Simulation summary

DFT (r2SCAN) run on PaRuGa₂ (space group P2₁/m) finished: ruthenium electric field gradient (Vzz) = 21.5 ×10²¹ V/m², Ru-site field-gradient asymmetry parameter = 0.22, Ru NQCC (absolute value) = 239 MHz, highest NQR transition frequency for Ru = 70.9 MHz, gallium electric field gradient (Vzz) = 5.17 ×10²¹ V/m², Ga-site field-gradient asymmetry parameter = 0.73
DFT (r2SCAN) run on Na₄PaNp₃N₈ (space group R-3m) finished: plasma frequency = 1.38 eV, r.m.s. Fermi speed = 2.71 ×10⁵ m/s, electrical resistivity times electron MFP = 75.1 ×10⁻¹⁶ Ω m², minimum plasma frequency = 0.12 eV, largest principal plasma frequency = 1.69 eV, ρλ product along the best axis = 50.3 ×10⁻¹⁶ Ω m²
r2SCAN+rVV10 shifted to the HSE06 gap run on K₂Sb₂TeS₃ (space group P1) finished: principal refractive index at 589 nm (13° from b) = 2.38, refractive index at 589 nm at 40° to the c axis = 3.39, index of refraction at 22° to the a-axis for a wavelength of 589 nm = 3.91
hybrid DFT (HSE06) run on RbAgTe (space group P63/mmc) finished: computed min. direct gap = 1.39 eV, computed band gap with SOC = 1.19 eV, computed lowest direct energy gap with spin–orbit effects = 1.19 eV
DFT-PBEsol run on AlLaNi₂As₂ (space group P-3m1) finished: computed band-gap energy = 0.0 eV
r2SCAN+rVV10 run on K₂Sc₂USe₆ (space group C2/m) finished: maximum spin moment within an atomic sphere = 1.98 Bohr magnetons
DFT (r2SCAN) run on Sc₄Ga₃Ge (space group Pmm2) finished: magnetisation μ0M = 0.033 T, electron spin polarisation at εF = 1 %
DFT (r2SCAN) run on Nb₃MoRu (space group Cmcm) finished: modulus of rigidity (G) = 97.9 GPa, elastic modulus (E) = 257 GPa, Poisson ratio (ν) = 0.31, ρ = 9.53 g/cm3, bulk modulus of elasticity = 227 GPa, AU = 0.25
DFT-PBEsol run on Ba₆ZrSe₈ (space group Fm-3m) finished: lowest zone-centre optic mode frequency (negative when imaginary) = 44.46 cm^-1, average high-frequency dielectric constant = 5.587, direction-averaged lattice contribution to the thermal conductivity at 300 K = 2.035 W/m-K, average κL at 300 K (isotopically pure) = 2.049 W/m-K, n_avg (long-wavelength limit, mean over directions) = 2.364, birefringence Δn (ne − no) = 0.000
r2SCAN+rVV10 run on RaThSb₂ (space group R-3m) finished: energy offset between the first and second valence bands = 0.00 eV
r2SCAN+rVV10 run on Ir₄Si₅ (space group P2₁/m), (100) surface plane finished: work function Φ = 4.7 eV
r2SCAN+rVV10 run on AgHg₂InSe₄ (space group I-42m) finished: formation energy per atom = -0.4 eV/atom
DFT (r2SCAN) run on Ag2HgSiSe2S2 (space group Fmm2) (remark: without LO-TO splitting) finished: highest-frequency Γ mode without LO–TO splitting = 480 cm^-1
DFT (r2SCAN) run on Zr₂PdPtAl₂ (space group P-6m2) finished: C11 = 266 GPa, C12 = 118 GPa, C13 = 109 GPa, C33 = 148 GPa, C44 = 35.2 GPa
DFT (r2SCAN) run on Sr2AgCuO4 (space group P4/mmm), at 300 K finished: cubic anharmonic force as a percentage of the harmonic force at classical thermal displacements = 21, four-phonon scattering as a percentage of all scattering of heat-carrying phonons = 9, wave-like tunneling share of κL in percent = 6
DFT (r2SCAN) run on bismuth sulfide (Bi₂S₃) (space group P2₁/m), in the unit cell of Bi₂Se₃ finished: computed band-gap energy = 1.4 eV [measured: unstrained Bi2S3 (Pnma): band gap = 1.3 eV (298 K)]
DFT (r2SCAN) run on Sr₂MgGa₄Sn₃ (space group P-4m2) finished: CIELAB lightness = 82, CIELAB a* (+ red, − green) = 2, CIELAB b* = 0.00, CIELAB chroma C* = 2
r2SCAN+rVV10 run on gallium(III) telluride (Ga₂Te₃) (space group Cc) finished: first-order pressure coefficient of the electronic gap = -2.8 meV/GPa, computed volume deformation potential of the band gap aV = 0.09 eV, computed hydrostatic deformation potential of the lowest direct gap (dE/d ln V) = 2.00 eV, bulk modulus of elasticity = 30.7 GPa
PBEsol+SOC run on TiP-type HfAs finished: energy of the highest-frequency phonon mode = 32 meV
r2SCAN+rVV10 run on vacancy-ordered double perovskite cesium hexachlorostannate, (331) surface plane, terminated by 2 Cl, with CsCl beneath finished: filled surface-state level above Ev = 0.24 eV, direction-averaged surface stress (tensile positive) = 0.0 N/m
r2SCAN+rVV10 run on ZrP2O6F2 (space group P-3m1) finished: first-order pressure coefficient of the electronic gap = -22.7 meV/GPa, computed volume deformation potential of the band gap aV = 0.37 eV, computed hydrostatic deformation potential of the lowest direct gap (dE/d ln V) = 0.37 eV, bulk modulus of elasticity = 16.4 GPa
r2SCAN+rVV10 shifted to the HSE06 gap run on RbAgPaTe3 (space group P21/m) finished: computed absorption edge offset above Eg = 0.08 eV, direct absorption edge (α = 10 μm⁻¹) = 2.88 eV, optical absorption coefficient for vertical transitions at a wavelength of 589 nm = 1.4 per μm, maximum theoretical PV efficiency for a 0.5-micrometer-thick absorber (direct absorption only) = 24.5 %
DFT (r2SCAN) run on Zr₂RhAu₆ (space group C2/m) finished: DOS within ~0.2 eV of EF = 0.388 states/eV per atom
DFT-PBEsol run on aluminum telluride (Al₂Te₃) (space group I4₁md) finished: me* = 0.36 m₀
DFT (r2SCAN) run on Ba₄YBi₂NbO₁₂ (space group P2/m) finished: atomic volume = 16 Å³/atom
DFT (r2SCAN) run on beryllium selenide (BeSe) (space group P4₂/mnm), absolute temperature 300 K finished: lattice component of thermal conductivity (κl) = 39 W/m-K, phonon thermal conductivity of the isotopically pure crystal = 51 W/m-K, lattice thermal conductivity including grain-boundary scattering (100 nm grains) = 18 W/m-K, lattice thermal diffusivity αL = 21 mm²/s, CV/V = 1.85 MJ/(m³ K), heat-capacity-weighted phonon–phonon linewidth in per cent of frequency = 0.46
r2SCAN+rVV10 run on Sb(SH)S (space group Pnma) finished: hole effective mass along b = 0.59 m₀, hole effective mass along c = 0.70 m₀, hole eff. mass (a direction) = 1.4 m₀
DFT (r2SCAN) run on Sc₂MgMn (space group P4/mmm) finished: bare conduction-electron plasma energy Ep = 3.63 eV, minimum Drude plasma frequency over polarization directions = 3.16 eV, lowest plasmon frequency = 12.64 eV, plasmonic quality factor −ε1/ε2 at 633 nm = 0.32, solar absorptance of an opaque sample = 44 %, T_vis of a 10 nm film = 37 %
DFT (r2SCAN) run on EuCo₂As₂ (space group I4/mmm) finished: minimum Co–As interatomic distance = 2.32 Å, minimum Eu–As interatomic distance = 3.19 Å
optB86b-vdW run on chromia (Cr₂O₃) (space group R-3c) finished: computed min. direct gap = 1.57 eV [measured: Cr2O3 (corundum, R-3c): smallest direct gap = 3.2 eV (film, 300 K, UV-Vis-IR absorption)]
DFT (r2SCAN) run on TaNb6Ir (space group Cmmm) finished: computed band-gap energy = 0.0 eV
DFT-PBEsol run on TiAlAg₂ (space group Cmcm) finished: DOS within ~0.4 eV of EF = 0.731 states/eV per atom, maximum phonon frequency at Γ (simulation cell) = 284.3 cm^-1